DFT results

- Te3Cl2 (tritellurium dichloride) (space group #14): r2SCAN+rVV10 elastic constant (C46) 0.0 GPa
- Ba2MgZn2 (space group #15): r²SCAN colour CIELAB (L*) 82, colour CIELAB (a*) 2, colour CIELAB (b*) 10, colour CIELAB (C*) 10
- Sr2Ag3Sn2 (space group C2/m): r²SCAN plasma frequency 3.67 eV, rms Fermi velocity 7.60 ×10⁵ m/s, resistivity times mean free path 29.5 ×10⁻¹⁶ Ω m², lowest plasma frequency 2.38 eV, highest plasma frequency 4.46 eV, resistivity times mean free path along best axis 19.7 ×10⁻¹⁶ Ω m²
- AgPd2F11 (space group #72): r2SCAN+rVV10 mean Bader basin volume (Ag) 18.0 Å³, mean Bader basin volume (Pd) 10.3 Å³, mean Bader basin volume (F) 14.7 Å³
- SiSe2 (silicon diselenide) (space group #140), Si-on-Se antisite defect: r2SCAN+rVV10 with HSE06 band edges (remark: further charges may be stable) transition level above valence band (0/-1) 1.58 eV, transition level below conduction band (0/-1) 0.92 eV
- Sb(0001) on top of Ti-terminated TiB2(0001): r2SCAN+rVV10 work of separation 2.23 J/m², contact angle 0 degrees, spacing 2.27 Å
- SrCa2Se3 (space group #164), Se vacancy, at (0, 0, 0.5) on the 1b Wyckoff position: DD-RSH-CAM (remark: further charges may be stable) transition level above valence band (+2/+1) 1.91 eV, transition level below conduction band (+2/+1) 1.70 eV, transition level above valence band (+1/0) 2.85 eV, transition level below conduction band (+1/0) 0.76 eV
- ZrTiCN (space group #160): r²SCAN shear modulus 183 GPa, Young's modulus 443 GPa; vs measured: ZrTiCN (alloy, Fm-3m): Young's modulus = 430 GPa (sound velocity)
- LuPtIn (space group #189): PBEsol with spin–orbit coupling root mean square Fermi speed 0.38 ×10⁶ m/s, coupling weighted logarithmic mean phonon energy 9.9 meV, coupling weighted root mean square phonon energy 12 meV, lambda times mean square phonon energy 65 meV², phonon energy below which half of lambda lies 11 meV, highest phonon energy 24 meV
- Y2MgGe2 (space group P4/mbm): r2SCAN with spin–orbit coupling (remark: The undoped crystal's own electrons and holes change the coefficient by 10 μV/K or more up to 10²¹ per cm³ at 300 K, up to 10²¹ at 600 K and up to 10²¹ at 900 K, and the second set's often at heavier doping and lower temperature too. Those values hang on the overlap, and on giving electrons and holes the same relaxation time. r2SCAN can close a real gap. HSE06 gives these bands no gap) undoped conductivity over relaxation time (300 K) 140 ×10¹⁸ per Ω m s, undoped conductivity over relaxation time (600 K) 140 ×10¹⁸ per Ω m s, undoped conductivity over relaxation time (900 K) 140 ×10¹⁸ per Ω m s
- ScZnAlO4 (space group #74): PET-OMat-S (machine-learned potential) shear modulus (Hill average) 83.22 GPa, Young's modulus (Hill average) 213.1 GPa, Poisson's ratio (Hill average) 0.280, longitudinal speed of sound in a polycrystal 7.925 km/s, transverse speed of sound in a polycrystal 4.379 km/s, elastic Debye temperature 653.1 K
- V3O5F (space group #31): r2SCAN+U electron density of states mass 3.5 m_e, effective density of conduction states at 300 K 1.6e+20 per cm³, distance to the next conduction band of its spin 0.06 eV, distance to the conduction bottom of the other spin 1.26 eV, hole mass 4.6 m_e, hole density of states mass 6.9 m_e
- CdHgS2 (space group P3m1), +2.4% biaxial strain in the (0001) plane: MS2 energy relative to the unstrained cell 7.746 meV/atom, mean in-plane stress, positive in tension 2.089 GPa
- Al0.875Ga0.125As/In0.0625Al0.9375As on GaP0.625Sb0.375(001): HSE06 with spin–orbit coupling electron barrier from the first layer into the second -0.0148 eV, hole barrier from the first layer into the second 0.0402 eV, computed first layer's gap 1.95 eV, computed second layer's gap 1.97 eV
- NaLa2RuO6 (space group #14): r²SCAN bulk modulus 116 GPa
- Ti4C3Sb2 (space group #194): r2SCAN+rVV10 density 5.79 g/cm³, energy above competing phases 1 meV/atom, cohesive energy 6.19 eV/atom, states at Fermi level 0.18 per eV per atom
- In5Sn (space group #12): r²SCAN electrons per atom (filled shells, In 5s) 1.3, band centre from the Fermi level (filled shells, In 5s) -4.79 eV, electrons per atom (filled shells, In 5p) 1.7, band centre from the Fermi level (filled shells, In 5p) -3.43 eV, electrons per atom (filled shells, Sn 5s) 1.5, band centre from the Fermi level (filled shells, Sn 5s) -6.68 eV
- CePdPtGe2 (space group P4/nmm), (112) surface: r²SCAN surface energy 1.14 J/m2
- RbYS2 (space group #166), S interstitial, at the chemical potential limit most favorable to the defect: r2SCAN+rVV10 with HSE06 band edges formation energy with Fermi level in mid gap 1.55 eV
- LaNiRhSbP (space group P4/nmm): r²SCAN colour CIELAB (L*) 69, colour CIELAB (a*) 1, colour CIELAB (b*) -1, colour CIELAB (C*) 2
- Rb2U(PO4)2 (space group P-3): r2SCAN+U elastic constant (C15) 0.1 GPa
- CdIBr2 (space group #2): r2SCAN+rVV10 hole mass (at 11° from a) 1.3 m_e, hole mass (at 11° from b) 3.6 m_e, hole mass (normal to the ab plane) 34 m_e
- KSb(SO4)2 (space group #14): r²SCAN electron density of states mass 6.7 m_e, effective density of conduction states at 300 K 4.3e+20 per cm³, distance to the next conduction band 0.00 eV, hole mass 24 m_e, hole density of states mass 18 m_e, effective density of valence states at 300 K 1.9e+21 per cm³
- RbAg3S2 (space group #12): r²SCAN density 5.64 g/cm³, energy above competing phases 9 meV/atom, cohesive energy 3.04 eV/atom
- Ca2ScAuS6 (space group Fm-3m), on the lattice of Ba2ScAuS6: HSE06 density of states within about 0.2 eV of the Fermi level 0.298 states/eV per atom
- LiAlMo2O8 (space group P-1), electrons: HSE06 with spin–orbit coupling (remark: The electrons are so heavy that they may hop rather than move in bands, which the calculation assumes) Seebeck coefficient at 300 K (doping 1e+18 per cm³) -732 μV/K, Seebeck coefficient at 300 K (doping 1e+19 per cm³) -534 μV/K, Seebeck coefficient at 300 K (doping 1e+20 per cm³) -336 μV/K, Seebeck coefficient at 300 K (doping 1e+21 per cm³) -141 μV/K
- PrFeSi2 (space group #63): r²SCAN (remark: With all its spins parallel, the crystal lies 9.0 meV per spin above this order in r2SCAN, which is far less than in the model. So its spins don't follow the model, and none of these values can be relied on) Curie Weiss temperature without 4f moments -498 K
- BaSb2B2O7 (space group #155), Co incorporated on the Sb sublattice: r2SCAN with HSE06 band edges unpaired electrons (charge +1) 3, unpaired electrons (charge 0) 4, unpaired electrons (charge -1) 3
- cubic CsFeO2: r2SCAN+U (remark: has imaginary modes) most imaginary phonon frequency -126 cm-1, highest phonon frequency 846 cm-1
- AlBP2 (space group P3m1), +1.5% uniaxial strain along [1-100]: AM05 computed smallest direct gap 1.137 eV
- Li2HfF6 (lithium hexafluorohafnate) (space group #162), neutral F vacancy, supercell size: 27 atoms, reference: pure elements: SevenNet-0+D3(BJ) (machine-learned potential) formation energy 6.24 eV
- ZnSnO2 (space group #14): r2SCAN with independent particles and HSE06's gap, where absorption reaches 1 per μm (remark: by direct transitions alone, 0.05 eV above the indirect gap) photon energy at which absorption reaches 1 per μm 3.32 eV